| crystal | space group | system | functional | remark | result | experiment |
|---|---|---|---|---|---|---|
| nickel(II) oxide (NiO) | R$\bar{3}$m | - | GGA-PBEsol | - | maximum spin magnetic moment on a single atom 1.266 μB | ordered moment 2 μB (rhombohedral, for Ni, neutron diffraction) |
| α-cristobalite germania | - | neutral vacancy on the germanium sublattice (VGe), cell size N$_{atoms}$ = 24 | GGA-PBEsol | doubtful | maximum spin magnetic moment on a single atom 0.809 μB | - |
| LaCr7O12 | C2/m | - | PBE+U | - | maximum spin magnetic moment on a single atom 3.060 μB | - |
| EuSrAsI | R3m | +6.75% shear strain between [1-100] and [0001] | GGA-PBEsol | - | maximum spin magnetic moment on a single atom 6.600 μB; energy difference ΔE with respect to the unstrained lattice 12.30 meV atom⁻¹; shear stress τ 1.858 GPa | - |
| CdNiO$_{2}$ | P3m1 | - | HSE06 | - | maximum spin magnetic moment on a single atom 1.621 μB | - |
| LiNbO3-type nickel(II) titanate | - | (0001)-plane biaxial strain: -1% | GGA-PBE | - | maximum spin magnetic moment on a single atom 1.415 μB; energy difference ΔE with respect to the unstrained lattice 2.028 meV atom⁻¹; mean biaxial stress (tension positive) -2.956 GPa | unstrained NiTiO3 (R-3): ordered moment 2.3 μB (for Ni, neutron diffraction) |
| titanium difluoride (TiF$_{2}$) | Fm$\bar{3}$m | - | GGA-PBEsol | doubtful | maximum spin magnetic moment on a single atom 1.685 μB | - |
| strontium manganite (SrMnO$_{3}$) | C222$_{1}$ | - | GGA-PBE | not the ground state | maximum spin magnetic moment on a single atom 2.757 μB | ordered moment 2.27 μB (4-layer polytype, for Mn, neutron powder diffraction) |
| hexagonal Gd2O3 | P-3m1 | +1.6% uniaxial strain along [0001] | LDA | - | maximum spin magnetic moment on a single atom 6.877 μB | - |
| Ti$_{3}$VO$_{8}$ | Cm | (001)-plane biaxial strain: -2% | GGA-PBEsol | - | maximum spin magnetic moment on a single atom 0.596 μB; energy difference ΔE with respect to the unstrained lattice 10.20 meV atom⁻¹; mean biaxial stress (tension positive) -6.824 GPa | - |
| VTeSe | - | ultrathin sheet | GGA-PBE | - | maximum spin magnetic moment on a single atom 0.862 μB | - |
| CsVMo$_{2}$O$_{8}$ | P$\bar{3}$m1 | - | SCAN | - | maximum spin magnetic moment on a single atom 1.681 μB | - |
| Hf$_{6}$Zr$_{3}$Mo$_{4}$Ni | P6$_{3}$/mmc | - | GGA-PBE | - | maximum spin magnetic moment on a single atom 0.000 μB | - |
| Mg$_{4}$FeIn | Cmcm | - | GGA-PBE | - | maximum spin magnetic moment on a single atom 2.350 μB | - |
| Sr2Mn3CuO6 | Fmmm | - | PBE+U | - | maximum spin magnetic moment on a single atom 3.360 μB | - |
| EuRhGa | Pnma | - | PBE+U | - | maximum spin magnetic moment on a single atom 6.730 μB | - |
| tolbachite (cupric chloride) | - | ultrathin sheet, number of layers: 2 | GGA-PBE | - | maximum spin magnetic moment on a single atom 0.509 μB | - |
| Na3CrCo2O6 | C2/m | - | PBE+U | - | maximum spin magnetic moment on a single atom 2.930 μB | - |
| PbBi$_{2}$V$_{2}$O$_{9}$ | Cmc2$_{1}$ | - | PBE+U | - | maximum spin magnetic moment on a single atom 0.000 μB | - |
| In$_{5}$GaAs$_{5}$Sb | P3m1 | neutral vacancy on the gallium sublattice (VGa), cell size N$_{atoms}$ = 48 | PBE+D3(BJ) | - | maximum spin magnetic moment on a single atom 0.071 μB | - |
| TiCoCuNi | P4mm | - | r2SCAN+rVV10 | - | maximum spin magnetic moment on a single atom 1.263 μB | - |
| cubic perovskite barium ruthenate | Pm$\bar{3}$m | - | GGA-PBE | doubtful | maximum spin magnetic moment on a single atom 0.976 μB | - |
| W$_{2}$MoReSeS$_{7}$ | - | ultrathin sheet | r²SCAN | - | maximum spin magnetic moment on a single atom 0.485 μB | - |
| cobalt(II) chloride (CoCl$_{2}$) | P$\bar{3}$m1 | - | revPBE | - | maximum spin magnetic moment on a single atom 2.463 μB | CoCl2 (rhombohedral, R-3m): ordered moment 3.1 μB (for Co, neutron diffraction) |